r²SCAN gives Y4C2Sb [Cmcm] an average volume of yttrium atoms by Bader partitioning of 16.6 Å³, an average volume of carbon atoms by Bader partitioning of 22.2 Å³ and an average volume of antimony atoms by Bader partitioning of 40.0 Å³.
HSE12s predicts that Sr2Ir4SnSb3 [P-4m2] has an electronic density of states near the Fermi level (within about 0.4 eV) of 0.399 states/eV per atom.
r²SCAN+rVV10 gives amorphous Si65Y24Al11 oxide (remark: a learned potential made the glass) a density of 3.11 g/cm^3.
r²SCAN+rVV10 with HSE06 band edges predicts that the tetragonal neodymium oxytelluride (103)/cubic lead fluoride (110) interface (remark: 4f levels left out) has a valence band offset ΔE_v (positive if lower in PbF2) of 3.40 eV.
r²SCAN+rVV10 shifted to the HSE06 gap gives C5H11Cl2NO2PtS [P1] an E_onset (direct absorption, α = 1/μm) of 4.53 eV, a calculated absorption onset energy minus bandgap of 0.05 eV, a linear absorption coefficient (direct transitions, 589 nm) of 0.00 per μm and a theoretical maximum power conversion efficiency of a 0.5 μm thick solar cell from direct absorption of 0.0 %.
r²SCAN+rVV10 gives Tl2TiCl6 [Fm-3m] an average partial charge on thallium by Bader partitioning of 0.81 e, an average partial charge on titanium by Bader partitioning of 2.11 e and an average partial charge on chlorine by Bader partitioning of -0.62 e.
PBEsol gives YCrGa5 [P4/mmm] (spin-restricted) a lattice parameter a of 4.237 Å, a cell parameter along the c axis of 6.793 Å, a density of 6.666 g/cm^3 and an average nearest-neighbour interatomic distance of 2.627 Å.
a hydrogen-like model (on r²SCAN+rVV10's band mass) predicts that the Be(i) defect in trigonal GST-147 (remark: a hydrogen-like estimate) has a depth of the donor charge transition level from the CBM of 0.00 eV and an energy separation between the deepest defect level and the nearest band edge of 0.00 eV.
r²SCAN predicts that Ti6Al2N [I4/mmm] has an E_f of -0.69 eV per atom.
r²SCAN predicts that MgNb4O10 [P1] (temperature: 300 K) has a median mean free path (MFP) of heat-conducting phonons of 47 nm, a median v_g of heat-carrying phonons of 3.6 km/s and a median heat-carrier lifetime of 11 ps.
r²SCAN predicts that YAgCuIn [F-43m] has a mean atomic volume of 19.5 Å^3/atom.
r²SCAN gives ScS (scandium monosulfide) [P6_3/mmc] a mean atomic volume of 18.0 Å^3/atom. In experiments on ScS (Fm-3m), the volume is 17.23 Å³/atom (diffraction).
r²SCAN gives Mg3Pd4Au [Pmmm] an imaginary part of the interband dielectric function at 0.5 eV of 79, an imaginary part of the interband dielectric function at 0.75 eV of 37, an imaginary part of the interband dielectric function at 1 eV of 24, an imaginary part of the interband dielectric function at 1.25 eV of 25, an imaginary part of the interband dielectric function at 1.5 eV of 20 and an imaginary part of the interband dielectric function at 2 eV of 15.
r²SCAN with HSE06 band edges gives Si vacancy in Ca2TiSnSi2O10 [P-1] (remark: further charges may be stable) an E_ZPL (hole capture, initial charge -3) of 2.53 eV and a classical activation energy for non-radiative capture of a hole by the defect with charge -3 of 0.08 eV.
r²SCAN predicts that the (10-11) facet of LaPt2B [P6_222] has a workfunction of 2.60 eV.
r²SCAN gives Sc4CON2 [R-3m] a density of 4.15 g/cm^3, an energy relative to competing phases of 61 meV/atom, a cohesive energy E_c of 6.61 eV per atom and a N(E_F) of 0.05 per eV per atom.
r²SCAN gives the (11-2) surface of BaCr(PO4)2 [C2/m] (ending in O over O and 2 O) a μ_loc (topmost Cr atoms) of 1.62 μ_B.
r²SCAN gives Rb2ZrSi2O7 [P21/m] an average volume of rubidium atoms by Bader partitioning of 24.0 Å³, an average volume of zirconium atoms by Bader partitioning of 10.1 Å³, an average volume of silicon atoms by Bader partitioning of 2.8 Å³ and an average volume of oxygen atoms by Bader partitioning of 16.1 Å³.
r²SCAN+U+rVV10 gives KLiCrCl6 [C2] a hole effective mass along b of 3.4 m_0, a hole effective mass at 8° from the a axis of 8.0 m_0 and a hole effective mass at 8 degrees from the direction perpendicular to the ab plane of 32 m_0.
TM predicts that ZrCu2Si2 [Fmmm] has a mean atomic volume of 14.0 Å^3/atom.
r²SCAN predicts that Ni3Ir [Pnma] has a density of 13.09 g/cm^3, an energy relative to competing phases of 15 meV/atom, a cohesive energy E_c of 5.27 eV per atom and a N(E_F) of 0.96 per eV per atom.
G0W0@r²SCAN (with r²SCAN's spin-orbit coupling added) gives Sn2SiSe4 [P2_12_12_1] a calculated lowest direct energy gap at the G0W0 level including spin–orbit interaction of 2.22 eV and a calculated G0W0+SOC direct–fundamental gap difference of 0.07 eV.
r²SCAN predicts that a self-trapped hole in Ga2GeSe [I-42d] (remark: no self-trapped carrier was found) has a self-trapping energy of 0.00 eV.
r²SCAN+rVV10 gives CsTlO [C2/m] a per-atom electron population of the occupied O(2p) states of 5.0 and a normalized first moment of the occupied O 2p projected density of states about the VBM of -1.74 eV.